First-principles data

[HISS] La3NiSn (P6_3/mmc, no. 194), (10-10) facet, film thickness 12.8 Å (remark: doubtful: it includes the strain energy of another functional's geometry): surface energy = 0.6 J/m²
[HSE06 with spin–orbit coupling] Ag2InGaTe4 (I-42m): undoped Seebeck coefficient (300 K) = -472 μV/K, undoped Seebeck coefficient (600 K) = -275 μV/K, undoped Seebeck coefficient (900 K) = -200 μV/K
[DFT (PBEsol)] RbUO3 (Pm-3m): net magnetic moment = 0.2 μB per atom
[HSE06 hybrid DFT] KBaAsS3 (P2_1/c, no. 14): theoretical band gap = 3.0 eV
[r2SCAN meta-GGA] CaMg2SbN (P4/mmm, no. 123), T/K = 300: lattice thermal conductivity within one 100 nm grain (a) = 4.7 W/(m K), lattice thermal conductivity within one 100 nm grain (b) = 4.7 W/(m K), lattice thermal conductivity within one 100 nm grain (c) = 3.1 W/(m K)
[r2SCAN meta-GGA] BaRhGe3 (I4mm, no. 107): interband ε2 (0.5 eV) = 73, interband ε2 (0.75 eV) = 56, interband ε2 (1 eV) = 43, interband ε2 (1.25 eV) = 42, interband ε2 (1.5 eV) = 21, interband ε2 (2 eV) = 10
[r2SCAN meta-GGA] RhIrCuSi (F-43m, no. 216): shear modulus = 94.0 GPa, Young's modulus = 253 GPa, Poisson ratio = 0.34, density = 12.8 g/cm³, hydrostatic bulk modulus = 269 GPa, universal anisotropy index = 0.05
[HSE06+BSE] scheelite-type calcium molybdate (I4_1/a, no. 88): binding energy of the lowest direct exciton = 1.440 eV, energy of the lowest bright exciton = 3.946 eV, refractive index at 589 nm with excitons = 2.079 [lab value: refractive index 1.97 (powellite, at 589 nm, single listed index)]
[r2SCAN+rVV10 and r2SCAN] MgGa2Te2Se2 (C2, no. 5): largest shear thickness coupling k2 = 0.6 %, largest clamped film e31f = 0.19 C/m², largest harvesting figure = 0.42 GPa
[r2SCAN meta-GGA] CsKPdGe2 (P-6m2, no. 187), +2% isotropic strain within the (10-10) plane: energy relative to the unstrained cell = 7.957 meV/atom, mean in-plane stress, positive in tension = 1.438 GPa
[r2SCAN meta-GGA] Fe2Si (diiron silicide) (P4/mmm, no. 123): net magnetic moment = 0.0 μB per atom
[r2SCANh] La24Ga7VO48 (Cm, no. 8): density = 6.11 g/cm³, energy above competing phases = 8 meV/atom
[DFT-LDA] CGe13Si2 (P3m1, no. 156): density of states within about 0.4 eV of the Fermi level = 0.085 states/eV per atom
[r2SCAN+rVV10] KYSeS (R3m, no. 160): energy above hull = 5 meV/atom, cohesive energy = 4.89 eV/atom, density = 3.68 g/cm³
[r2SCAN meta-GGA] Hf2Co2Ir (P4/mbm, no. 127): mean Bader charge (Hf) = 1.63 e, mean Bader charge (Co) = -0.88 e, mean Bader charge (Ir) = -1.48 e
[DFT-LDA] HfW2VC4 (I4/mmm): density of states within about 0.2 eV of the Fermi level = 0.498 states/eV per atom
[r2SCAN+rVV10, for the best-conducting or the mean polarisation] ZrCu2Zn3 (P6/mmm, no. 191) (remark: above a zero of ε1 at 2.37 eV that is too damped to count): energy of the lowest plasmon for the best-conducting or the mean polarisation = 13.23 eV
[HSE06+D3] NiWO4 (nickel(II) tungstate) (P2/c, no. 13) (remark: D3 may have made this false; without LO-TO splitting): highest zone-center phonon frequency = 927 cm⁻¹ [lab value: highest zone-centre phonon 887 cm⁻¹ (powder, Raman scattering)]
[HSE06 hybrid DFT] InAl3PSb3 (R3m), -3% uniaxial strain along [11-20]: lowest optical phonon at the zone centre (negative if imaginary) = 41.93 cm⁻¹
[r2SCAN+rVV10] In3Sb (Pmmm, no. 47) (remark: metallic, and in good metals electrons carry most of the heat): bulk over shear modulus = 4.34, longitudinal sound speed = 2.77 km/s, transverse sound speed = 1.16 km/s, mean sound speed = 1.31 km/s, Debye temperature = 131 K, minimum lattice thermal conductivity = 0.32 W/(m K)
[r2SCAN meta-GGA] Zr4Fe2Ga5 (P2/m): electrons per atom (filled shells, Zr 4d) = 3.1, band centre from the Fermi level (filled shells, Zr 4d) = -2.08 eV, electrons per atom (filled shells, Fe 3d) = 6.8, band centre from the Fermi level (filled shells, Fe 3d) = -2.31 eV, electrons per atom (filled shells, Ga 4s) = 1.1, band centre from the Fermi level (filled shells, Ga 4s) = -6.55 eV
[r2SCAN+rVV10] Ba2AtBrF2 (P4mm, no. 99): electron mass (in the ab plane) = 0.40 m_e, electron mass (along c) = 1.1 m_e
[r2SCAN meta-GGA] CuMnSnSe4 (Imma, no. 74): quadrupole coupling size (Mn) = 5.61 MHz, highest NQR line (Mn) = 1.67 MHz, field gradient Vzz (Sn) = -2.84 ×10²¹ V/m², field gradient's asymmetry (Sn) = 0.34
[r2SCAN meta-GGA] BaSrAuAs (F-43m, no. 216): r2SCAN gap without the coupling = 0.78 eV
[DFT (PBEsol)] InGa2As2Sb (Imm2, no. 44), (100) facet, film thickness 6.3 Å: surface electron affinity = 4.7 eV
[r2SCAN+rVV10] Sr2PdAuSb2 (P-6m2, no. 187): interband ε2 (0.5 eV) = 1.2, interband ε2 (0.75 eV) = 17, interband ε2 (1 eV) = 12, interband ε2 (1.25 eV) = 7.4, interband ε2 (1.5 eV) = 9.2, interband ε2 (2 eV) = 12
[HSE06 hybrid DFT] monoclinic zirconium dioxide (P2_1/c, no. 14), F in an interstitial position paired with Sc on the Zr site (remark: Sc_Zr–F_i can rearrange into a lower defect; F_i can rearrange into a lower defect): binding energy (positive if they attract) (Fermi level at mid-gap) = -0.08 eV, binding energy (positive if they attract) (Fermi level at the conduction band's bottom) = -0.08 eV
[r2SCAN meta-GGA] ZrTiPt6 (P4/mmm): volume = 16 Å³ per atom
[HSE06 hybrid DFT] diamond cubic silicon (Fd-3m, no. 227), vacancy paired with a Zn substitutional: transition level above valence band (0/-1) = 0.67 eV, transition level below conduction band (0/-1) = 0.47 eV, transition level above valence band (-1/-2) = 0.95 eV, transition level below conduction band (-1/-2) = 0.19 eV
[DFT-LDA] Ni5GaAs (P4/mmm): density of states within about 0.2 eV of the Fermi level = 0.211 states/eV per atom
[HSE06 hybrid DFT] sapphire (aluminum oxide), La on the Al site paired with C on the Al site (remark: C_Al–La_Al(-3) has rearranged away from the named sites): net spin moment (charge -3) = 0 μB
[r2SCAN+rVV10 shifted to the HSE06 gap] ZnIn2Te2S2 (P1): theoretical onset above band gap = 0.11 eV, onset of direct absorption at 10 per μm = 2.71 eV, direct absorption at 589 nm = 1.8 per μm, efficiency of an ideal solar cell 0.5 μm thick by direct absorption = 23.1 %